DFT results

1. In2N in P3m1: r²SCAN volume 19.5 A^3/atom
2. rhombohedral Cs5PtBi2 in R-3m, rhombohedral: r²SCAN+rVV10 volume 44.5 A^3/atom
3. tetragonal Ca4GeS5 in I4, tetragonal: PBEsol volume 22.0 A^3/atom
4. tetragonal WMoRuRh in P4/mmm, tetragonal, superlattice, 2/2 stacking: PBEsol volume 14.4 A^3/atom
5. brucite magnesium dihydroxide: LDA volume 7.4 A^3/atom [measured: volume = 8.20 Å³/atom (diffraction)]
6. Cu2MnSnSeS3 in Cm: r²SCAN volume 21.1 A^3/atom
7. rhombohedral Ca2BN2Cl in R-3m, rhombohedral: r²SCAN volume 17.6 A^3/atom [measured: Ca2BN2Cl (Pnma): volume = 16.94 Å³/atom (diffraction)]
8. triclinic Hf7ZrO16 in P-1, triclinic: r²SCAN volume 11.6 A^3/atom
9. monoclinic Ru4NiAl2Ge3 in Cm, monoclinic: HSE06 volume 13.0 A^3/atom
10. cubic MoIr7 in Fm-3m, cubic: r²SCAN volume 14.3 A^3/atom
11. rhombohedral In6AsO12 in R-3, rhombohedral: r²SCAN volume 11.9 A^3/atom
12. cubic Fr2LuAgBr6 in Fm-3m, cubic: PET-MAD-S 1.6 (machine-learned potential) volume 35.2 A^3/atom
13. rhombohedral H4MnP3NS6 in R3, rhombohedral: r²SCAN volume 17.6 A^3/atom
14. monoclinic NbRh in P2/m, monoclinic, pressure: 6 GPa: PBEsol volume 15.0 A^3/atom [measured: NbRh (P4/mmm) at ambient pressure: volume = 15.38 Å³/atom (diffraction)]
15. triclinic AlIn2Se3 in P1, triclinic, +1.2% [010] uniaxial strain: r²SCAN+D3(BJ) volume 28.1 A^3/atom
16. tetragonal Fr5HI4 in I4, tetragonal: r²SCAN+rVV10 volume 54.7 A^3/atom